DFT results

rhombohedral BiAlO3, -2% biaxial strain in the (0001) plane by RPBE → calculated lowest direct bandgap 3.047 eV
NaCl-type CsBr by PBE0 → calculated lowest direct bandgap 6.330 eV; vs expt.: CsBr (Pm-3m): band gap 7.3 eV
zinc-blende CdSe, +0.8% biaxial strain in the (111) plane by PBE0@PBE → calculated lowest direct bandgap 2.008 eV; vs expt.: unstrained CdSe (zincblende, F-43m): band gap 1.7 eV (300 K)
2H-SiC, +0.5% biaxial strain in the (10-10) plane by r²SCAN+rVV10 → calculated lowest direct bandgap 4.439 eV; vs expt.: unstrained SiC (cubic, F-43m): smallest direct gap 6.0 eV (300 K)
ordered Si1.5Ge1.5N4 in R3 by DFT (PBEsol) → calculated lowest direct bandgap 3.120 eV
TlGaTi2S6 in Pmm2 by PBE0 → calculated lowest direct bandgap 2.119 eV
NaCl-type SrTe, at 4 GPa by DFT-LDA → calculated lowest direct bandgap 2.332 eV; vs expt.: SrTe (Fm-3m) at ambient pressure: smallest direct gap 3.6 eV (optical spectroscopy)
AlAs, +1.6% biaxial strain in the (111) plane by GW (G0W0 from PBE) → calculated lowest direct bandgap 2.576 eV; vs expt.: unstrained AlAs (zinc blende, F-43m): smallest direct gap 3.03 eV (300 K)
hexagonal GeO2 by r²SCAN0 → calculated lowest direct bandgap 6.553 eV; vs expt.: band gap 6.6 eV (hexagonal, quartz type)
B1 PbS(001) surface, 9.0 Å film by HSE06 hybrid DFT → calculated lowest direct bandgap 1.538 eV; vs expt.: bulk PbS (rocksalt, Fm-3m): smallest direct gap 0.41 eV (300 K, direct)
GaAs, +0.75% shear strain between [110] and [001] by GW (G0W0 from PBE) → calculated lowest direct bandgap 0.826 eV; vs expt.: unstrained GaAs (zincblende, F-43m): band gap 1.42 eV (300 K, spectroscopic ellipsometry)
black As, 2D slab, 2 layers by DFT-LDA (remark: doubtful: the gap is so narrow that the bands may be crossed or inverted) → calculated lowest direct bandgap 0.240 eV; vs expt.: bulk As (black arsenic, Cmce): band gap 0.3 eV (direct, bulk)
ordered Mg0.5Hg0.5Se in P3m1 by HSE06+D3(BJ) → calculated lowest direct bandgap 1.152 eV
Cs2AgBiCl6 double perovskite by DFT (PBEsol) → calculated lowest direct bandgap 2.666 eV
Li2ZnGe in F-43m by HSEsol → calculated lowest direct bandgap 1.360 eV
InAlGa2P4(010) surface in Cm, 7.9 Å film by DFT (PBEsol) → calculated lowest direct bandgap 1.892 eV
CaZn2P2 in P-3m1 by HSE06@PBE → calculated lowest direct bandgap 1.923 eV
c-BN, -2% uniaxial strain along [110] by HSE06 hybrid DFT → calculated lowest direct bandgap 10.27 eV; vs expt.: BN (hexagonal (h-BN), P63/mmc): smallest direct gap 6.4 eV (film, 300 K, photocurrent spectroscopy)
CaGaGeH in P3m1 by HSE06 hybrid DFT → calculated lowest direct bandgap 1.769 eV
KTaO3 in Pm-3m, -4.5% uniaxial strain along [001], other dimensions held by GW (G0W0 from PBE) → calculated lowest direct bandgap 3.966 eV; vs expt.: unstrained KTaO3 (Pm-3m): smallest direct gap 4.35 eV (single crystal, spectroscopic ellipsometry)
InAlP2 in P-4m2 by HSE06@PBE → calculated lowest direct bandgap 2.530 eV; vs expt.: Al0.5In0.5P (alloy, F-43m): smallest direct gap 2.69 eV (film, 5 K)
HfZr2GeO8 in Amm2 by LAK → calculated lowest direct bandgap 3.462 eV
antifluorite Na2Te by DFT-LDA → calculated lowest direct bandgap 1.949 eV
rutile MgF2 in P42/mnm by HSE06 hybrid DFT → calculated lowest direct bandgap 9.402 eV; vs expt.: band gap 12.0 eV
3R-CuRhO2 by revTPSS → calculated lowest direct bandgap 1.186 eV
zinc-blende BP in F-43m, -1.5% biaxial strain in the (111) plane by r2SCAN meta-GGA → calculated lowest direct bandgap 3.357 eV; vs expt.: BP (F-43m): smallest direct gap 4.25 eV (film, photo- and electroreflectance)
LiNbO2 in P63/mmc by GW (G0W0 from PBEsol) → calculated lowest direct bandgap 2.466 eV